Simulation summary

perovskite SrIrO3 [Pnma], (001) surface, ending in half a plane of Sr2Ir2 over O by r²SCAN => WF 3.36 eV; vs expt.: SrIrO3 (orthorhombic perovskite, Pnma): work function 5.3 eV (film, XPS secondary electron cut-off)
Ti₈GaN₄ [I4/m], (310)-oriented surface, top layer Ti, then Ti by r²SCAN => WF 3.78 eV
CuAl2-type iron distannide, (112)-oriented surface by r²SCAN => WF 4.22 eV
Y₄C₅ [Pbam], (110)-oriented surface by r²SCAN+rVV10 => WF 3.64 eV